DFT results

At the r²SCAN+rVV10 level, K₂TlNpSe₄ (P2/m, no. 10) shows an energy above hull of 58 meV/atom, a cohesive energy of 3.76 eV/atom, a states at Fermi level of 0.23 per eV per atom, an unenhanced Sommerfeld coefficient of 4.24 mJ/(mol K²), a density of 5.84 g/cm³ and a formation energy with spin-orbit coupling of -1.243 eV/atom.
According to GGA-PBEsol, MgSiN2 (P3m1) has a lowest optical phonon at the zone centre (negative if imaginary) of 202.2 cm⁻¹, a mean linear thermal expansion coefficient at 300 K of 4.551 10⁻⁶/K, a thermal expansion coefficient across the c axis at 300 K of 4.960 10⁻⁶/K, a thermal expansion coefficient along the c axis at 300 K of 3.734 10⁻⁶/K, a mean Grüneisen parameter at 300 K of 0.890 and a heat capacity at constant pressure at 300 K of 63.88 J/(mol K). In the lab, MgSiN2 (Pna21) shows a linear thermal expansion coefficient of 3.82 10⁻⁶/K (polycrystal, 300 K), a linear thermal expansion coefficient of 4 10⁻⁶/K (along c, 300 K, neutron powder diffraction) and a heat capacity of 61.72 J/(mol K) (polycrystal, 300 K, adiabatic calorimetry).
According to r²SCAN, Ca₂Ir₃PdGe₄ (P-4m2, no. 115) has an energy above hull of 51 meV/atom, a cohesive energy of 5.20 eV/atom, a states at Fermi level of 0.57 per eV per atom, an unenhanced Sommerfeld coefficient of 13.5 mJ/(mol K²), a density of 9.64 g/cm³ and a formation energy with spin-orbit coupling of -0.673 eV/atom.
According to r²SCAN, YScPdZn (F-43m) has an energy above hull of 55 meV/atom, a cohesive energy of 4.04 eV/atom, a states at Fermi level of 0.56 per eV per atom, an unenhanced Sommerfeld coefficient of 5.24 mJ/(mol K²) and a density of 6.30 g/cm³.
At the r²SCAN level, Ba₂PtCu (P2₁/m, no. 11) shows an energy above hull of 68 meV/atom, a cohesive energy of 3.89 eV/atom, a states at Fermi level of 0.58 per eV per atom, an unenhanced Sommerfeld coefficient of 5.52 mJ/(mol K²), a density of 7.19 g/cm³ and a formation energy with spin-orbit coupling of -0.448 eV/atom.
According to r²SCAN, Ni₂Al₃ with 1 of 8 Ni atoms replaced by Zn and 6 of 12 Al atoms by Sb (remark: it fails the test of stability) has a volume change on forming from the elements of -8.37 %, a heat of formation of -0.258 eV/atom and an energy above competing phases of 0.19 eV/atom.
At the r²SCAN level, MnIrPdAl (I-4m2, no. 119) shows an energy above hull of 44 meV/atom, a cohesive energy of 5.26 eV/atom, a states at Fermi level of 0.14 per eV per atom, an unenhanced Sommerfeld coefficient of 1.28 mJ/(mol K²), a density of 11.24 g/cm³ and a formation energy with spin-orbit coupling of -0.733 eV/atom.
At the PBEsol+DMFT level, TiVMo₂N₄ (P3m1, no. 156) shows an electronic heat capacity coefficient γ of 16.464 mJ/(mol K²).
According to r²SCAN, LaSb₃O₉ (Cmcm, no. 63) has a vibrational entropy (50 K) of 16 J/(mol K), a vibrational entropy (100 K) of 58 J/(mol K), a vibrational entropy (200 K) of 155 J/(mol K), a vibrational entropy (298 K) of 240 J/(mol K), a vibrational entropy (600 K) of 430 J/(mol K) and a vibrational entropy (1000 K) of 586 J/(mol K).
At the r²SCAN level, Y₄IrIn (F-43m, no. 216) shows an isochoric heat capacity (50 K) of 69.6 J/(mol K), an isochoric heat capacity (100 K) of 118.8 J/(mol K), an isochoric heat capacity (200 K) of 141.0 J/(mol K), an isochoric heat capacity (298 K) of 145.8 J/(mol K), an isochoric heat capacity (600 K) of 148.8 J/(mol K) and an isochoric heat capacity (1000 K) of 149.4 J/(mol K).
At the r²SCAN+rVV10 level, CdInPS (R3m, no. 160) shows a vibrational entropy (50 K) of 22.0 J/(mol K), a vibrational entropy (100 K) of 52.4 J/(mol K), a vibrational entropy (200 K) of 101.2 J/(mol K), a vibrational entropy (298 K) of 136.4 J/(mol K), a vibrational entropy (600 K) of 202.8 J/(mol K) and a vibrational entropy (1000 K) of 252.8 J/(mol K).
At the r²SCAN level, FePd₃As₂ (C2/m, no. 12) shows an energy above hull of 45 meV/atom, a cohesive energy of 4.05 eV/atom, a states at Fermi level of 0.28 per eV per atom, an unenhanced Sommerfeld coefficient of 3.96 mJ/(mol K²) and a density of 9.46 g/cm³.
According to GGA-PBEsol, BaPbTi2O6 (Pmm2) has a lowest optical phonon at the zone centre (negative if imaginary) of 59.45 cm⁻¹, a mean linear thermal expansion coefficient at 300 K of 4.808 10⁻⁶/K, a mean Grüneisen parameter at 300 K of 0.467, a heat capacity at constant pressure at 300 K of 203.8 J/(mol K) and an entropy at 298.15 K of 232.7 J/(mol K).
At the r²SCAN level, ScNi₆Ge₆ (P6/mmm, no. 191) shows an energy above hull of 41 meV/atom, a cohesive energy of 4.61 eV/atom, a states at Fermi level of 0.30 per eV per atom, an unenhanced Sommerfeld coefficient of 9.2 mJ/(mol K²) and a density of 8.04 g/cm³. Experiment gives it a density of 7.72 g/cm³.
At the r²SCAN level, Ca₅Rh₂Bi (I4/mcm, no. 140) shows an energy above hull of 0.0 meV/atom, a cohesive energy of 3.54 eV/atom, a states at Fermi level of 0.45 per eV per atom, an unenhanced Sommerfeld coefficient of 8.56 mJ/(mol K²), a density of 4.63 g/cm³ and a formation energy with spin-orbit coupling of -0.585 eV/atom.
According to r²SCAN, Ca₂Ni₄IrGe₃ (P-4m2, no. 115) has an energy above hull of 86 meV/atom, a cohesive energy of 4.59 eV/atom, a states at Fermi level of 0.88 per eV per atom, an unenhanced Sommerfeld coefficient of 20.7 mJ/(mol K²), a density of 7.53 g/cm³ and a formation energy with spin-orbit coupling of -0.437 eV/atom.
At the r²SCAN, harmonic, at constant volume level, BaLaPd₄Ge₂Si₂ (P4/mmm, no. 123) shows a harmonic heat capacity at 298 K by r2SCAN of 238 J/(mol K).
According to r²SCAN+rVV10, La2ScAs2 (P4/mbm) has an energy above hull of 81 meV/atom, a cohesive energy of 5.14 eV/atom, a states at Fermi level of 0.81 per eV per atom, an unenhanced Sommerfeld coefficient of 9.50 mJ/(mol K²) and a density of 6.09 g/cm³.
At the r²SCAN level, CrMnB (C2/c, no. 15) shows an energy above hull of 60 meV/atom, a cohesive energy of 4.55 eV/atom, a states at Fermi level of 0.39 per eV per atom, an unenhanced Sommerfeld coefficient of 2.73 mJ/(mol K²) and a density of 6.90 g/cm³.
At the r²SCAN level, La₂Ni₁₅Cu₂ (R-3m, no. 166) shows an energy above hull of 25 meV/atom, a cohesive energy of 4.62 eV/atom, a states at Fermi level of 1.00 per eV per atom, an unenhanced Sommerfeld coefficient of 44.8 mJ/(mol K²) and a density of 8.75 g/cm³.
At the r²SCAN level, amorphous Fe67P18B15 (remark: a learned potential made the glass) shows a vibrational entropy at 300 K of 2.95 k_B per atom and a zero-point energy of 49.7 meV/atom.
According to r²SCAN, DyTiO3Cl (C2/m) has a vibrational entropy (50 K) of 10.2 J/(mol K), a vibrational entropy (100 K) of 36.6 J/(mol K), a vibrational entropy (200 K) of 90.0 J/(mol K), a vibrational entropy (298 K) of 133.2 J/(mol K), a vibrational entropy (600 K) of 225.0 J/(mol K) and a vibrational entropy (1000 K) of 298.2 J/(mol K).
At the r²SCAN level, ordered Zn₂Ga₀.₅Al₀.₅ (Pmmm, no. 47) shows an energy above hull of 54 meV/atom, a cohesive energy of 2.00 eV/atom, a states at Fermi level of 0.27 per eV per atom, an unenhanced Sommerfeld coefficient of 1.92 mJ/(mol K²) and a density of 6.53 g/cm³.
According to r²SCAN, TlTe2O6 (Fd-3m) has an energy above hull of 24 meV/atom, a cohesive energy of 3.62 eV/atom, a states at Fermi level of 0.03 per eV per atom, an unenhanced Sommerfeld coefficient of 0.72 mJ/(mol K²), a density of 6.57 g/cm³ and a formation energy with spin-orbit coupling of -0.956 eV/atom.